First-principles data

Formula, Symmetry, Case, Method, Remark, Result, experiment
PrWN3, Pna21, -, r2SCANh, -, ε∞ 10.45; lowest zone-center optical phonon frequency 82 cm⁻¹; highest zone-centre vibrational frequency including the LO shift 1000 cm⁻¹, -
Ag1 Al3 Y4, Pmmm, -, DFT-r2SCAN, -, e-ph coupling constant 0.479; conduction-electron mean free path at room temperature 4.138 nm, -
Cd1 Li1 Pa1 S4, Imma, -, DFT-HSE06, -, computed band-gap energy 2.4 eV, -
ZnSiSb2, I-42d, Sb on Zn's site, r2SCAN+rVV10 with HSE06 band edges, further charges may be stable, ZPL position for electron capture by a center of charge 0 0.60 eV; E_rel (e⁻ capture at q = 0) 0.39 eV; average phonon energy for electron capture in charge state 0 9 meV; lower bound on the HR factor for electron capture at charge 0 43.3; classical barrier height Eb for radiationless electron capture at defect charge 0 0.03 eV, -
Al1 Rh4 Sc2 Zn1, P4/mmm, -, DFT-r2SCAN, -, real relative permittivity (n² − k²) at 633 nm -6.9; ε″(633 nm) 17, -
scandium oxyfluoride, P2_1/c, at 300 kelvin, DFT-r2SCAN, -, "lattice thermal conductivity κL of an individual 100 nm crystallite along the a axis 5.2 W m⁻¹ K⁻¹; intragrain lattice thermal conductivity along b for a grain size of 100 nm 4.7 W m⁻¹ K⁻¹; single-grain lattice thermal conductivity κl (c axis, 100 nm grain) 5.8 W m⁻¹ K⁻¹", -
Fe1 P4 Si4, P1, -, DFT-r2SCAN, -, electron-phonon contribution to the band gap temperature coefficient at room temperature (fixed lattice) -0.24 meV/K; fixed-lattice el-ph contribution to ΔEg(ZPR) -77 meV; constant-volume vibrational band-gap renormalisation at room temperature -115 meV, -
iridium disulfide, C2/m, -, DFT-r2SCAN, -, minimum Ir–S interatomic distance 2.30 angstrom, -
In3 Ni2 Sr3, Cmcm, -, DFT-r2SCAN, -, ρλ product along the least favorable axis 94.8 ×10⁻¹⁶ Ω m², -
In2 Pt3, P6_3/mmc, "Na-on-In substitution (site 2 of 3), 1 of 16 replaced", DFT-r2SCAN, -, electronic density of states near the Fermi level (within about 0.4 eV) 0.291 states/eV per atom, -
Ba1 Se2 Y1, R3m, -, r2SCAN+rVV10, -, "CIELAB lightness L* 36; redness (a*) 0.00; CIELAB b* (+ yellow, − blue) -12; chroma (C*ab) 12", -
P1 Re2, Pnma, -, optB88-vdW, -, shear modulus of a randomly oriented polycrystal 176 GPa; isotropic modulus of elasticity E 438 GPa; isotropic Poisson's ratio 0.247; elastic stiffness coefficient c11 607 GPa; elastic stiffness coefficient c12 198 GPa; elastic stiffness coefficient c13 182 GPa, -
Cu2 La1 Mg1, R-3m, -, DFT-r2SCAN, -, "CIELAB lightness L* 80; redness (a*) 0.00; CIELAB b* (+ yellow, − blue) 8; chroma (C*ab) 8", -
Ag3 Cu1 F6, P2_1/c, -, DFT-r2SCAN, -, "effective mass of holes at 5° to the ab-plane normal 11 m_0; m*h,b 13 m_0; hole effective mass at 5° from the a axis 19 m_0", -
In3 La3 Ni2, C2/m, "(001) surface, terminated by half a layer of In, with La beneath", DFT-r2SCAN, -, "In surface-atom displacement along the outward normal, referenced to the slab center -0.28 angstrom", -
C22H24S2, P-1, under 2 GPa pressure, HSE06+D3, -, mean atomic volume 8 A^3/atom, "C22H24S2 (P-1) at ambient pressure: volume = 9.79 Å³/atom (300 K, diffraction)"
I1 Pt1 Te2, C2/m, -, r2SCAN+rVV10, -, electric field gradient Vzz at Te 11.0 ×10²¹ V/m²; asymmetry parameter η of the Te EFG tensor 0.06; electric field gradient Vzz at I 33.5 ×10²¹ V/m²; asymmetry parameter η of the I EFG tensor 0.06; I quadrupolar coupling magnitude 557 MHz; highest NQR transition frequency for I 167 MHz, -
Hf3 O8 Sn1, P2, holes, HSE06 with spin–orbit coupling, -, 900 K Seebeck coefficient when doped to 1e+18 carriers per cubic centimeter 885 μV K⁻¹; 900 K Seebeck coefficient when doped to 1e+19 carriers per cubic centimeter 687 μV K⁻¹; 900 K Seebeck coefficient when doped to 1e+20 carriers per cubic centimeter 488 μV K⁻¹; 900 K Seebeck coefficient when doped to 1e+21 carriers per cubic centimeter 292 μV K⁻¹, -
Sb2AsSe, C2/m, -, DFT-PBEsol, "doubtful: the cells may differ in a second way, such as a distortion that only some of them made, so their differences needn't come from the stated change", electronic density of states near the Fermi level (within about 0.4 eV) 0.480 states/eV per atom; highest Γ-point phonon frequency of the simulation cell 153.3 cm⁻¹, -
C2 Hf1 W2, Immm, -, DFT-r2SCAN, -, lowest optical phonon frequency at Γ (imaginary shown as negative) 122.0 cm⁻¹, -
Gd2 O14 S2 Te2 Zn1, P-1, -, DFT-r2SCAN, -, 300 K effective density of valence-band states NV 3.4e+20 per cm³; separation of the two highest valence bands in the VBM spin channel 0.33 eV; absolute energy difference between the majority- and minority-spin VBMs 0.02 eV, -
Rh2 Sn4 Sr3, C2/m, -, DFT-r2SCAN, -, formation energy per atom -0.7 eV/atom, -
S1 Te2 Y2, Fddd, -, r2SCAN+rVV10, -, net magnetic moment μ 0.0 μB per atom, -
Cr1 La1 Te3, Pnma, -, r2SCAN+rVV10, -, K0 61 GPa, -
Ag1 Bi1 Cl6 Rb1, C2, -, r2SCAN+rVV10, -, largest sphere-integrated spin magnetisation 0.40 μB, -
Hf4SnGeN2, P-6m2, -, DFT-r2SCAN, -, bare plasma frequency ωpl 5.70 eV; root-mean-square Fermi velocity 7.40 ×10⁵ m/s; product of resistivity and mean free path 11.6 ×10⁻¹⁶ Ω m²; minimum plasma frequency 3.31 eV; maximum plasma frequency 6.58 eV; ρλ product along the best axis 8.90 ×10⁻¹⁶ Ω m², -
As4 Se8 Si1, F-43m, -, r2SCAN and r2SCAN+rVV10, signs depend on the cell's orientation, ionic contribution to the electro-optic coefficient r41 1.05 pm/V, -
C1 La1 N2 O2 Y1, P3m1, -, TASK, -, computed lowest direct band-gap energy E_dir 5.360 eV, -
1T-vanadium diselenide, P-3m1, (0001)-plane biaxial strain: +1.6%, rVV10, -, lowest optical phonon frequency at Γ (imaginary shown as negative) 131.6 cm⁻¹, -
Cd1 Ge1 I4, C2/m, -, r2SCAN+rVV10, -, energy per unit area required to peel a layer from the bulk 13.0 meV/Å^2; exfoliation energy 67 meV/atom; monolayer ionization energy 6.10 eV, -
rock salt barium telluride, -, -, DFT-HSE06, -, "κL along the highest-κL direction (BTE, HSE06, 300 K) 7.39 W m⁻¹ K⁻¹", -
crystalline Mo3WC4 on amorphous ZrO2 with 4.5 O/nm² between them, -, -, DFT-r2SCAN, a learned potential made the glass; this method failed its lab check, "effective gate work function φm,eff 4.318 eV", -